Computed values

r²SCAN gives CeMg5Ru2 in P42/ncm, #138 an EFG Vzz (Ru) of 17.7 ×10²¹ V/m², a ηQ(Ru) of 0.42, a modulus of the ruthenium nuclear quadrupole coupling e²Qq/h of 197 MHz and a max. NQR freq. (Ru) of 57.1 MHz.

r²SCAN predicts that Ca2Pt3 in Cmce, #64 has a lightness in the CIE L*a*b* color space of 74, a CIELAB a* of 0.00, a CIELAB yellow-blue coordinate b* of 0.00 and a chroma C* of 0.00.

r2SCAN+rVV10 shifted to the HSE06 gap predicts that In2GaI3 in Immm, #71 has a calculated excess of the optical onset over the energy gap of 0.16 eV, a photon energy at which the direct absorption coefficient reaches 10 μm⁻¹ of 2.59 eV, an α_dir(589 nm) of 3.5 per μm and an ideal solar cell efficiency for a 0.5 μm thick absorber with direct absorption only of 25.5 %.

r2SCAN+rVV10 gives Bi3InS6 in P21/m a cell volume per atom of 25.0 Å^3/atom.

r2SCAN with HSE06 band edges predicts that ReB2 on InP(001) (remark: this method failed its lab check) has an Ec − EF at the interface of 0.31 eV and an EF − Ev at the interface of 1.03 eV.

r2SCAN+rVV10 predicts that Cs3InS3 in C2/m, #12 (300 K) has a frequency at which the normalised accumulated lattice thermal conductivity for 100 nm crystallites reaches 50% of 22 cm⁻¹ and a frequency at which the normalised accumulated lattice thermal conductivity for 100 nm crystallites reaches 90% of 82 cm⁻¹.

r2SCAN+SOC gives electron transport in cotunnite-type PbBr2 in Pnma, #62 a thermopower at 300 K for a doping level of 1e+18 cm⁻³ of -696 μV/K, a thermopower at 300 K for a doping level of 1e+19 cm⁻³ of -498 μV/K, a thermopower at 300 K for a doping level of 1e+20 cm⁻³ of -300 μV/K and a thermopower at 300 K for a doping level of 1e+21 cm⁻³ of -110 μV/K.

GGA-PBEsol predicts that a (001) surface slab of MgZrSn (slab thickness of about 8 Å, indexed in the ordered cell, Sn atoms nearest the surface replaced with Ge) has an average nearest-neighbor distance of 2.898 Å, an out-of-plane distance between the outermost atoms of 5.016 Å and a shortest interatomic distance between a substituted site and the remainder of the film of 2.899 Å.

In the lab, Bi3O4Cl (C2/c) shows an optical gap of 2.79 eV (at an unstated temperature, on a powder). optB86b-vdW predicts that Bi3O4Cl in C2/c, #15 has a calculated band gap of 2.27 eV.

r²SCAN predicts that HfTiRh in P4/mmm has a mean Bader basin volume V_Bader of Hf of 17.4 Å^3, a mean Bader basin volume V_Bader of Ti of 11.8 Å^3 and a mean Bader basin volume V_Bader of Rh of 21.6 Å^3.

r²SCAN gives Cu7AgAu4 in C2/m, #12 a N(EF) with SOC of 0.26 per eV per atom.

r2SCAN+SOC predicts that Zr3TiAs4 in P3m1, #156 has a near-Fermi-level density of states (DOS, window half-width ≈ 0.2 eV) of 0.358 states/eV per atom.

HSE gives spiroffite (Mn2Te3O8) a maximum absolute local magnetic moment on Mn (atomic-sphere integration) of 4.19 μB.

r²SCAN gives Sc3Ni2In in P4/mmm, #123 an interband contribution to ε2 at 0.5 eV of 29, an interband contribution to ε2 at 0.75 eV of 19, an interband contribution to ε2 at 1 eV of 14, an interband contribution to ε2 at 1.25 eV of 10, an interband contribution to ε2 at 1.5 eV of 12 and an interband contribution to ε2 at 2 eV of 11.

DD-RSH-CAM with spin-orbit coupling predicts that CaI2 in P-3m1 (on the r2SCAN+rVV10 structure) has a calculated minimum direct energy gap of 6.09 eV.

HSE predicts that the Pb2Sn2S3Te(100) surface in P-1, #2 (film 20.7 angstroms in thickness) (remark: doubtful: the cells may differ in a second way, such as a distortion that only some of them made, so their differences needn't come from the stated change) has a calculated band gap of 0.44 eV.

When TiO2 (P42/mnm) is measured, the volume is 10.39 Å³/atom (diffraction). GGA-PBEsol predicts that TiO2 in Pnma, #62 has a cell volume per atom of 16.5 Å^3/atom.

r2SCAN+rVV10 gives the rhombohedral AlF3(01-12)/tetragonal NiSi3P4(102) interface a separation work of 0.563 J/m^2, a shortest film–substrate distance of 1.75 Å and an interface dipole of 1.12 eV.

r²SCAN gives Hf3ZrCu2 in P4mm a spectral position of the reflectivity minimum of 610 nm and a reflectivity at the bottom of the spectral dip of 52 %.

r2SCAN with hybrid band edges gives the interface between amorphous Nb0.9Ga0.1O2.4 and InGaAs2 (remark: a learned potential made the glass; this method failed its lab check) a conduction-band offset ΔEc (insulator minus the semiconductor) of 1.681 eV and a valence-band offset ΔEv (barrier for holes from the semiconductor into the insulator) of 3.207 eV.

r²SCAN predicts that 237Np Mössbauer spectroscopy of SrNpO3 in Imma, #74 has a Np isomer shift relative to NpAl2 of -10 mm/s.

r2SCAN+rVV10 gives Li3Sc5Se8 in R-3m, #166 an enthalpy of formation of -1.86 eV/atom.

DD-RSH-CAM gives chlorine at the oxygen position in Cd3(AsO4)2 in P21/c, #14 (4e Wyckoff site, (x, y, z) = (0.12, 0.56, 0.11)) a transition level (+/−) above Ev of 4.57 eV and a transition level (+/−) below Ec of 0.77 eV.

r2SCAN with HSE06 band edges predicts that an oxygen vacancy defect in BaSr3Ti4O12 in I4mm, #107 (8c position, (x, y, z) = (0.25, 0.25, 0.51), growth chemical potentials minimizing the defect's E_form) (remark: further charges may be stable; By its imaginary polar vibration the perfect crystal would distort at 0 K, and these numbers are for the undistorted form) has an E_f(q = +2, EF = E_VBM) of -6.21 eV.

r2SCAN with HSE06 band edges gives an oxygen vacancy defect in La2ScAlO6 in P21/c, #14 (Wyckoff 4e, fractional coordinates (0.19, 0.01, 0.26), defect formation energy minimized over allowed chemical potentials) a formation energy ΔEf with the Fermi level at the center of the bandgap of -0.24 eV.

r²SCAN gives Sr2InGaS5 in Cmc21 (at 300 K) a lattice thermal conductivity κL of an individual 100 nm crystallite along the a axis of 1.8 W/m·K, a grain-interior phonon thermal conductivity parallel to b at 100 nm grain size of 0.60 W/m·K and a κL along c in a single 100 nm grain of 0.83 W/m·K.

HSE gives an interstitial hydrogen atom in BaAgScS3 in Pnma, #62 a transition level (+/−) above Ev of 1.48 eV and a transition level (+/−) below Ec of 0.41 eV.

r²SCAN gives rock-salt ScS in Fm-3m a spectral position of the reflectivity minimum of 400 nm and a reflectivity at the bottom of the spectral dip of 2 %.

r²SCAN gives Sr3Au2Zn4 in C2/m, #12 a cell volume per atom of 25.0 Å^3/atom.

r2SCAN+rVV10 with HSE06 band edges gives the cubic HfO2(110)/cubic Lu2Ti2O7(110) heterojunction a valence band offset of the film with respect to the substrate of 0.54 eV and a conduction band offset of the film with respect to the substrate of 1.70 eV.

r²SCAN predicts that Ta2WCN2 in Pm, #6 has a near-Fermi-level density of states (DOS, window half-width ≈ 0.2 eV) of 0.128 states/eV per atom, a Drude plasma energy ħω_p averaged over directions of 3.282 eV and a directionally averaged resistivity–mean free path product of 31.95 10⁻¹⁶ Ω m².

r²SCAN gives NaCuSe in P4/nmm a stiffness coefficient c11 of 94.9 GPa, a stiffness coefficient c12 of 15.2 GPa, a stiffness coefficient c13 of 30.8 GPa, a stiffness coefficient c33 of 71.7 GPa, a stiffness coefficient c44 of 23.0 GPa and a stiffness coefficient c66 of 14.7 GPa.